## CaZn₂P₂ (P3̄m1)
DFT (PBE) results
volume: 19.4 Å³ per atom
experiment: volume = 19.31 Å³/atom (diffraction)

## marcasite-type iron diselenide
DFT (PBEsol) results
lowest optical phonon at the zone centre (negative if imaginary): 149.5 cm⁻¹
mean lattice thermal conductivity at 300 K: 30.34 W/(m K)
mean lattice thermal conductivity at 300 K with a single isotope of each element: 36.13 W/(m K)
experiment: thermal conductivity = 7.96 W/(m K) (polycrystal, 99.7% dense, 300 K, less the electrons' part, laser flash)

## Nb3As2Se5 (I4mm)
DFT (r2SCAN) results
volume: 19.2 Å³ per atom

## MgTiRh6B (F-43m)
DFT (r2SCAN) results
shear modulus: 106 GPa
Young's modulus: 276 GPa

## BaYCuTe3 (Cmcm)
hybrid DFT (HSE06) results
computed least direct gap: 1.52 eV
density: 5.91 g/cm³
energy above competing phases: -39 meV/atom

## YTi3N4 (Pm-3m)
WC results
density of states within about 0.4 eV of the Fermi level: 0.404 states/eV per atom

## LiScZnP₂ (P3m1)
DFT (r2SCAN) results
volume: 16.8 Å³ per atom

## MoTaC₂ (R3m)
PET-MAD-S 1.6 (machine-learned potential) results
remark: without LO-TO splitting
top optical phonon: 614 cm⁻¹